Calculated properties

Compound, Symmetry, Theory, Remark, Highest phonon wavenumber at q = 0 (without LO–TO splitting) [cm^-1], measured
La5Ni6In11, Cmmm, DFT (r2SCAN), without LO-TO splitting, 218, -
Ag3BiO4, P-43m, optPBE-vdW, without LO-TO splitting, 461, -
LuNiO3, P21/c, r2SCAN+U, without LO-TO splitting, 604, -
Y6AlSnC2, Fm-3m, DFT (PBEsol), without LO-TO splitting, 494, -
InB3Sb4, Cm, MACE-MPA-0 (machine-learned potential), without LO-TO splitting, 466, -
AuPd2NiSn2, P3m1, DFT (PBEsol), without LO-TO splitting, 208, -
xenotime YPO4, I41/amd, optB86b-vdW, without LO-TO splitting, 1024, "highest zone-centre phonon = 1056 cm⁻¹ (295 K, micro-Raman)"
RbLiSeO4, F-43m, DFT (PBEsol), without LO-TO splitting, 897, -
Cu2TlBSe4, I-4, SG4, without LO-TO splitting, 529, -
Sc2TiO5, Pnma, DFT (r2SCAN), without LO-TO splitting, 801, -
Co2(TeO3)Cl2, P21/m, r2SCAN+U+rVV10, without LO-TO splitting, 769, -
Ba2AuTe2F2, P-4m2, r2SCAN+rVV10, without LO-TO splitting, 236, -